First-principles data

r²SCAN predicts that U4ReOsAl6 [P-3m1] has an average DOS within approximately ±0.4 eV of the Fermi level of 0.819 states/eV per atom, a DOS spin polarization near EF of 59.12 % and a maximum spin magnetic moment on a single atom of 2.505 μB.
r²SCAN predicts that MgTiZn2 [P4/mmm] has a magnetization M of 0.2 μ_B/atom.
a dielectric-dependent hybrid + SOC predicts that the PbSnO3/KTa0.75Nb0.25O3 interface, coherently strained to (001)-oriented NdScO3 has a barrier height for holes going from the first layer to the second layer of 0.559 eV, a theoretical Eg(first layer) of 3.064 eV and a theoretical Eg(second layer) of 3.395 eV.
r²SCAN gives Ge2RuO6 [Pbcn] a ρ_calc of 6.57 g/cc and a cohesive energy of 4.99 eV atom⁻¹.
HSE06 + SOC gives free carriers (electrons) in BaCu2O2 [I41/amd] a 300 K Seebeck coefficient when doped to 1e+18 carriers per cubic centimeter of -381 μV K⁻¹, a 300 K Seebeck coefficient when doped to 1e+19 carriers per cubic centimeter of -192 μV K⁻¹ and a 300 K Seebeck coefficient when doped to 1e+20 carriers per cubic centimeter of -59 μV K⁻¹.
r²SCAN gives Mg3Ga4 [Immm] an electron occupation of the 4s subshell per gallium atom of 1.4, a centroid of the occupied Ga 4s PDOS (EF = 0) of -5.84 eV, an electron occupation of the 4p subshell per gallium atom of 2.5 and a centroid of the occupied Ga 4p PDOS (EF = 0) of -3.38 eV.
r2SCAN+rVV10 gives TaMoS4 [Cm] a volume per atom of 19 Å³/atom.
r²SCAN gives Hf5Ge3 [P63/mcm] (at 600 K) (remark: metallic, and in good metals electrons carry most of the heat; by r2SCAN, their part is 20 W/(m K) at 300 K; the lattice part leaves out scattering by electrons, so may be too high) an a-axis lattice thermal conductivity of 3.5 W/m·K, a lattice thermal conductivity along [010] of 3.5 W/m·K and a c-axis lattice thermal conductivity of 5.5 W/m·K.
r2SCAN+U predicts that Ni5O8 [C2/m] (300 K) has a Λ_median of heat-carrying phonons of 130 nm, a median group velocity of heat-carrying phonons of 4.0 km s⁻¹ and a median relaxation time τ of the heat carriers of 28 ps.
r²SCAN gives W2P3 [C2/m] a ρ_calc of 9.83 g/cc, a ΔE vs. competing phases of 24 meV per atom, a cohesive energy of 5.62 eV atom⁻¹ and a total density of states (TDOS) at EF of 0.30 per eV per atom.
r²SCAN gives WO3 [P1] a volume per atom of 16 Å³/atom. In the lab, WO3 (P21/c) shows a volume of 13.24 Å³/atom (diffraction).
r2SCAN+rVV10 predicts that SrCa2PbBr8 [P2/m] has an enthalpy of formation of -2.0 eV atom⁻¹.
r2SCAN+rVV10 gives Ba3LaS4 [P2/c] a shear elastic modulus of 30.6 GPa, an elastic modulus (E) of 77.4 GPa, a Poisson ratio (ν) of 0.27, a ρ_calc of 4.65 g/cc, an incompressibility K of 55.2 GPa and a universal anisotropy index A^U of 1.3.
HSE06 gives the (10-12) facet of Ca2VO3 [P-3m1] (terminated by Ca2VO3 over Ca2VO3, from the bulk band edges) a surface electron affinity χ of -0.7 eV.
r²SCAN gives KP4N7 [Pnma] a bulk modulus B0 of 127 GPa.
r²SCAN predicts that Pd25Ge9 [P-3] (at 300 K) has a frequency at which the normalised accumulated lattice thermal conductivity reaches 50% of 34 cm^-1 and a frequency at which the normalised accumulated lattice thermal conductivity reaches 90% of 127 cm^-1.
GW (G0W0@r2SCAN) predicts that chalcopyrite AgGaS2 has a theoretical band gap of 2.4 eV. In the lab, it shows a band gap of 2.73 eV (chalcopyrite, 300 K).
r²SCAN predicts that Mg5CuAg6 [Immm] has a Bader partial charge averaged over Mg sites of 1.55 e, a Bader partial charge averaged over Cu sites of -0.03 e and a Bader partial charge averaged over Ag sites of -1.29 e.
r²SCAN gives the (001) facet of Sc3SeS2 [Immm] (terminated by half a plane of ScSe over S) an E_surf of 0.8 J/m^2.
AM05 predicts that Fe substituting for Mg (4-fold site) in Mg2Mo3O8 [P63mc] (1 in 4) (remark: doubtful: it includes the strain energy of another functional's geometry) has a substitution energy E_sub of 3.7 eV.
r²SCAN predicts that Ag2Si2O5 [Pbcn] has a hull distance of 40 meV per atom, a cohesive energy of 5.28 eV atom⁻¹ and a ρ_calc of 4.63 g/cc.
r²SCAN gives MgAl2O4 [Cmcm] a root-mean-square displacement of Mg along one axis at 298 K of 0.077 Å, a root-mean-square displacement of Al along one axis at 298 K of 0.056 Å and a root-mean-square displacement of O along one axis at 298 K of 0.061 Å.
r2SCAN+rVV10 gives Ir(110) grown on Cu(111), fit 4 a work of interfacial separation of 4.21 J/m^2, a shortest interatomic distance across the interface of 2.44 Å and a contact potential of 0.153 eV.
r²SCAN gives K6AgSn2 [R-3m] a magnetization M of 0.1 μ_B/atom.